| Compound | Space group | Case | Theory | Result | measured |
|---|---|---|---|---|---|
| Cu2GaS2Se | Cc, no. 9 | - | DFT (r2SCAN) | elastic constant (C44) 19.5 GPa; elastic constant (C55) 26.8 GPa; elastic constant (C66) 33.8 GPa; elastic constant (C15) 11.7 GPa; elastic constant (C25) -11.5 GPa; elastic constant (C35) 0.4 GPa | - |
| FeIn2RuSc2 | Amm2, no. 38 | - | DFT (PBEsol) | energy of mixing from ScRuIn and ScFeIn in the I4mm structure 5.511 meV/atom | - |
| Sc10Sb3As3 | P-62m | - | DFT (r2SCAN) | plasma frequency 2.28 eV; rms Fermi velocity 2.68 ×10⁵ m/s; resistivity times mean free path 27.9 ×10⁻¹⁶ Ω m²; lowest plasma frequency 1.90 eV; highest plasma frequency 2.90 eV; resistivity times mean free path along best axis 18.0 ×10⁻¹⁶ Ω m² | - |
| IrNb14Rh | Cmmm, no. 65 | - | DFT (r2SCAN) | field gradient Vzz (Rh) 8.38 ×10²¹ V/m²; field gradient's asymmetry (Rh) 0.58 | - |
| Li7Mn9O32Rh7 | Cm, no. 8 | - | r2SCAN+U | swelling with the Li, against the emptied crystal -0.1 %; mean voltage for removing all the Li 4.58 V; mean binding energy of the Li 4.58 eV; energy above rivals with all the Li removed 163 meV per atom; largest strain on taking out all its Li 0.3 % | - |
| Y2CuGa3 | Fmmm | - | DFT (r2SCAN) | mean Bader charge (Y) 1.65 e; mean Bader charge (Cu) -0.74 e; mean Bader charge (Ga) -0.85 e | - |
| As4Cd2SiSn | I-4, no. 82 | Li(Cd) defect, Wyckoff 2c, x = 0, y = 0.5, z = 0.25, in the chemical potential limit that most favors the defect | r2SCAN+rVV10 with HSE06 band edges | formation energy with Fermi level in mid gap 0.32 eV | - |
| Cs5Ga3Se7 | C2/m, no. 12 | - | r2SCAN+rVV10 | volume 35.3 Å³ per atom | volume 35.97 Å³/atom (diffraction) |
| Ca3Ga3Rh2 | Pnma, no. 62 | - | DFT (r2SCAN) | field gradient Vzz (Rh) -4.27 ×10²¹ V/m²; field gradient's asymmetry (Rh) 0.59 | - |
| Br4CsFeK | P-1, no. 2 | - | r2SCAN+U+rVV10 | energy above hull 34 meV/atom; density 3.77 g/cm³ | - |
| LaNiO3 | Imma | -4.5% biaxial strain in the (001) plane, other dimensions held | PET-OMat-S (machine-learned potential) | energy relative to the unstrained cell 54.16 meV/atom; mean in-plane stress, positive in tension -18.62 GPa | - |
| C9NaNb2Ta7 | P4/mmm, no. 123 | - | DFT (r2SCAN) | volume 12.1 Å³ per atom | - |